K2PtCl4(111) covered by ZrN(100) / r2SCAN+rVV10 (remark: this method failed a lab check: work of separation) / ideal work of separation (W_sep): 1.09 J/m²
SrAuSb (space group F-43m) / r2SCAN+rVV10 / mean atomic volume: 28.2 Å^3/atom [experiment: SrAuSb (P63/mmc): volume = 27.40 Å³/atom (diffraction)]
rhombohedral CdIn4P4S (space group No. 160) / r2SCAN+rVV10 and r2SCAN / highest longitudinal piezoelectric constant e: 0.16 C/m2 / maximum longitudinal piezoelectric coefficient d33*: 1.8 pC/N / maximum piezoelectric strain constant in shear: 2.8 pC/N / hydrostatic charge coefficient dh (absolute value): 0.3 pC/N / max. longitudinal piezo voltage constant g: 16.6 mV m/N / maximum thickness-mode electromechanical coupling coefficient k_t²: 0.2 %
cubic ScMoF6 (space group No. 225) / GW (G₀W₀@r2SCAN) / theoretical min. direct gap: 5.84 eV / theoretical band gap including spin-orbit coupling: 5.71 eV / Z factor at the valence band edge: 0.77 / Z(CBM): 0.78
BaHfAu2Ga2 (space group P-6m2) / PET-OMAD-S (machine-learned potential) (remark: without LO-TO splitting) / highest phonon wavenumber at q = 0 (without LO–TO splitting): 205 cm-1
monoclinic ordered Sn0.5Ge0.5Se (space group No. 11) / r2SCAN+rVV10 / overall nucleus-to-nucleus thickness of the 2D sheet: 2.77 Å / centre-to-centre layer separation in the crystal: 5.64 Å / minimum interatomic separation between neighbouring layers: 3.40 Å
trigonal ordered Ge0.75Sn0.25 (space group No. 156) / DFT-PBEsol / average DOS within approximately ±0.2 eV of the Fermi level: 0.097 states/eV per atom
rhombohedral BiNi2Te2 (space group No. 166) / r2SCAN+rVV10 / spectral width of the indefinite-permittivity range: 0.00 eV / average interband contribution to Im(ε) in the 800–2500 nm range: 41
monoclinic Na3BP2 (space group No. 14), Si_P defect, Wyck. 4e, frac. coords 0.0 0.72 0.36, defect's lowest-energy growth limit / r2SCAN with HSE06 band edges / formation energy for EF in the middle of the band gap: 2.50 eV
CaPtAl6 (space group P4/mmm) / DFT-r2SCAN / compression modulus: 85 GPa
La6SnGe2 (space group Immm) / DFT-r2SCAN / abs(m_spin) on La (SOC): 0.17 μ_B / total spin mag. moment incl. SO coupling: 2.35 μB per formula unit
orthorhombic Ti4AgBi (space group No. 65) / DFT-r2SCAN / abs(m_spin) on Ti (SOC): 0.75 μ_B
hexagonal CuAuGa2O4 (space group No. 187), Mg_Cu defect / r2SCAN with HSE06 band edges (remark: further charges may be stable) / transition level ε(+1/0) measured down from the CBM: 0.05 eV
monoclinic Mg3VO4 (space group No. 13) / r2SCAN+U and HSE06 / highest LO frequency of the IR-active modes: 705 cm-1
trigonal Ca2MnO3 (space group No. 164) / DFT-r2SCAN / G-modulus: 64 GPa / Young's modulus (Y): 166 GPa
tetragonal CrPt4AuP (space group No. 123), fixed CrPt4CoP cell / DFT-r2SCAN / magnetization M: 0.56 μ_B/atom
wurtzite magnesium telluride, electron trapped by its own lattice distortion / r2SCAN+rVV10 (remark: no self-trapped carrier was found) / self-trapping energy: 0.00 eV
K2NiF4-type Rb2ZnF4 (space group I4/mmm) / HSE12 (remark: without LO-TO splitting) / highest phonon wavenumber at q = 0 (without LO–TO splitting): 353 cm-1
cubic MoZn4 (space group No. 229) / DFT-PBEsol (remark: without LO-TO splitting) / highest phonon wavenumber at q = 0 (without LO–TO splitting): 287 cm-1
tetragonal YCoBi2 (space group No. 129) / MACE-MPA-0 (machine-learned potential) / formation energy: -0.34 eV/atom
monoclinic TiNbTe4 (space group No. 10) / r2SCAN+rVV10 / electric field gradient Vzz at Ti: -3.47 ×10²¹ V/m² / quadrupole asymmetry parameter for titanium: 0.20 / magnitude of the Ti quadrupole coupling constant: 20.7 MHz / highest-frequency Ti NQR line: 4.42 MHz / electric field gradient Vzz at Nb: -7.19 ×10²¹ V/m² / quadrupole asymmetry parameter for niobium: 0.18
In(101)/PtCoO2(01−12) / r2SCAN+rVV10 / interfacial separation: 1.79 Å
triclinic C12H34Cl6O14Tb2 (space group No. 2) / r2SCAN+rVV10 (remark: 4f levels left out) / energy above the ground-state hull: 134 meV atom⁻¹ / calculated density: 2.41 g/cm3
perovskite calcium ferrate(IV) (space group No. 62) / r2SCAN+U / average net Bader charge per Ca atom: 1.61 e / average net Bader charge per Fe atom: 1.97 e / average net Bader charge per O atom: -1.19 e
CsRb2KSb2O5 (space group Cm) / DFT-r2SCAN / me* (DOS): 1.7 m_0 / effective conduction band density of states (300 K): 5.6e+19 per cm³ / energy distance from the lowest conduction band to the next: 0.14 eV / effective hole mass: 3.9 m_0 / DOS effective mass m*_DOS (holes): 4.1 m_0 / effective density of states in the valence band at 300 K: 2.1e+20 per cm³
hexagonal TiPtAl(0001) (space group No. 194), terminated by Ti over PtAl / DFT-r2SCAN / WF: 3.19 eV
monoclinic MnFe7(PO4)8 (space group No. 6) / r2SCAN+U (remark: the magnetic order is undecided) / maximum local moment m_max: 3.98 μ_B / spontaneous magnetization: 0.02 T / energy gain of the FM state over the most stable alternative spin configuration: -50 meV per magnetic atom
orthorhombic Cs2KInCl5 (space group No. 36) / r2SCAN+rVV10 / average volume of cesium atoms by Bader partitioning: 37.9 Å³ / average volume of potassium atoms by Bader partitioning: 21.9 Å³ / average volume of indium atoms by Bader partitioning: 21.1 Å³ / average volume of chlorine atoms by Bader partitioning: 34.8 Å³
Pu2C3-type yttrium sesquicarbide / HSE06 + SOC / S (undoped, τ ∝ 1/DOS, 300 K): -24 uV/K / S (undoped, τ ∝ 1/DOS, 600 K): -52 uV/K / S (undoped, τ ∝ 1/DOS, 900 K): -57 uV/K
trigonal Ca3TeS2 (space group No. 164), electron transport / r2SCAN + SOC / absolute Seebeck coefficient S(T = 900 K) at doping level N = 1e+18 cm⁻³: -642 uV/K / absolute Seebeck coefficient S(T = 900 K) at doping level N = 1e+19 cm⁻³: -444 uV/K / absolute Seebeck coefficient S(T = 900 K) at doping level N = 1e+20 cm⁻³: -251 uV/K / absolute Seebeck coefficient S(T = 900 K) at doping level N = 1e+21 cm⁻³: -89 uV/K
triclinic C11H9ClN2 (space group No. 2) / r2SCAN+rVV10 / energy above the ground-state hull: 247 meV atom⁻¹ / cohesive energy of the solid: 5.10 eV/atom / calculated density: 1.51 g/cm3
La3Pd4Zn7 (space group Immm) / DFT-r2SCAN / compression modulus: 89 GPa